Calculations on hexagonal C₂SiTi₃ [P6₃/mmc, hexagonal] ((101̄0) biaxial strain, ε = +1%) with DFT-PBEsol yield a DOS within ~0.4 eV of EF of 0.309 states/eV per atom, an energy relative to the unstrained structure of 3.142 meV atom⁻¹ and a half-trace of the in-plane stress tensor (compression negative) of 4.195 GPa.
With DFT (r2SCAN), we obtain for MgHg2ZnTe4 [P3m1] a lowest zone-center optical phonon frequency (negative if imaginary) of 17.84 cm⁻¹.
With r2SCAN+rVV10, we obtain for triclinic C₈H₆BrCl₃O [P1̄, triclinic] an oxygen electric field gradient (Vzz) of -19.2 ×10²¹ V/m², an asymmetry parameter of the electric field gradient at O of 0.94, a magnitude of CQ(O) of 11.9 MHz, a highest zero-field quadrupole resonance frequency of the O nuclei of 3.17 MHz, a bromine electric field gradient (Vzz) of 73.0 ×10²¹ V/m² and an asymmetry parameter of the electric field gradient at Br of 0.06.
Calculations on monoclinic BeCl₄NaTl [P2₁/m, monoclinic] with r2SCAN shifted to the HSE06 gap + SOC yield a refractive index n (λ → ∞) of 1.81, a high-frequency relative permittivity of 3.27, an optical constant n at 589 nm of 1.84, a Δn(λ → ∞) of 0.051, an optical birefringence at 589 nm of 0.057 and an Abbe coefficient of 32.
With DFT (r2SCAN), we obtain for Sn-119 Mossbauer data on A15 SnTa₃ a Sn IS vs. CaSnO₃ or SnO₂ of 1.25 mm/s and a Mössbauer quadrupole splitting of tin of 0.00 mm/s.
With DFT (r2SCAN), we obtain for rhombohedral KN₃ [R3̄m, rhombohedral] a volume per atom of 20.4 Å³ per atom. Experiment gives KN3 (I4/mcm) a volume of 16.62 Å³/atom (diffraction).
Calculations on high-temperature hexagonal Al₂BaO₄ with DFT (r2SCAN) yield a rigidity modulus of 39.9 GPa, a Young modulus of 105 GPa, a Poisson coefficient of 0.31, a density of 4.06 g/cm^3, a bulk modulus of elasticity of 93.1 GPa and a Ranganathan–Ostoja-Starzewski anisotropy index of 0.75. In the lab, Al2BaO4 (P63) shows a density of 3.99 g/cm³.
With DFT (r2SCAN), we obtain for CsK2PbCl5 [Immm] a bandgap (r2SCAN, SOC not included) of 3.56 eV.
With r2SCAN+rVV10, we obtain for C6H4N2O10Zn [C2/c] a mean Bader atomic volume of zinc of 9.0 Å3, a mean Bader atomic volume of carbon of 7.0 Å3, a mean Bader atomic volume of oxygen of 14.9 Å3, a mean Bader atomic volume of nitrogen of 6.6 Å3 and a mean Bader atomic volume of hydrogen of 1.8 Å3.
With DFT (r2SCAN), we obtain for YFe4Zn [F-43m] an imaginary part of the dielectric constant due to interband transitions at 3 eV of 12 and an imaginary part of the dielectric constant due to interband transitions at 5 eV of 9.6.
Calculations on monoclinic Mo₄O₈Zn [C2, monoclinic] with r2SCAN+U yield a theoretical minimum vertical gap between the valence and conduction bands of 1.49 eV.
Calculations on thortveitite-type O₇Si₂Yb₂ with DFT (r2SCAN) yield an elastic stiffness C11 of 314 GPa, an elastic stiffness C12 of 94.8 GPa, an elastic stiffness C13 of 115 GPa, an elastic stiffness C22 of 220 GPa, an elastic stiffness C23 of 130 GPa and an elastic stiffness C33 of 214 GPa.